First-principles data

LuAP in I4_1/a, tetragonal was studied in HSE06, where its calculated bandgap energy equals 6.3 eV.
Within HSE06, FO2Pa in P-3m1, trigonal is found to have a calculated bandgap energy of 5.0 eV.
Within GGA-PBE, Co2IrMo in P4/mmm, tetragonal is found to have a calculated bandgap energy of 0.0 eV.
YScInN3 in P3m1 was studied in HSE06, where its calculated bandgap energy equals 2.2 eV.
AlNaS2 in C2/c, monoclinic was studied in r²SCAN+rVV10, where its calculated bandgap energy equals 3.8 eV.
Br3Sb4 in P-3, trigonal was studied in HSE06, where its calculated bandgap energy equals 1.4 eV.
Within r²SCAN+rVV10, Ba2AsP5 in Cm is found to have a calculated bandgap energy of 0.0 eV.
Within DD-r²SCANH with spin-orbit coupling, TlPbOF in Pmc21 is found to have a calculated bandgap energy of 3.5 eV.
Within r²SCAN, P5S in Pm, monoclinic is found to have a calculated bandgap energy of 0.6 eV.
Within HSE06, yttrium oxybromide in P4/nmm, tetragonal is found to have a calculated bandgap energy of 5.7 eV.
Br5InPb2 in I4/mcm, tetragonal was studied in HSE06+D3, where its calculated bandgap energy equals 3.4 eV.
Within HSE06+D3, BiInSSe2 in R3m, rhombohedral is found to have a calculated bandgap energy of 1.1 eV.
Within r²SCAN, LiMgBN2 in I-4m2 is found to have a calculated bandgap energy of 3.0 eV.
SiW in Pm-3m, cubic was studied in MS2, where its calculated bandgap energy equals 0.0 eV.
Experimentally, unstrained Cu (Fm-3m) has a band gap of 0 eV (a metal, no gap). Within PBE+rVV10L, copper (under uniaxial strain of +1% in the [111] direction) is found to have a calculated bandgap energy of 0.0 eV.
Li4SeBr2 in R3m was studied in r²SCAN+D4, where its calculated bandgap energy equals 3.7 eV.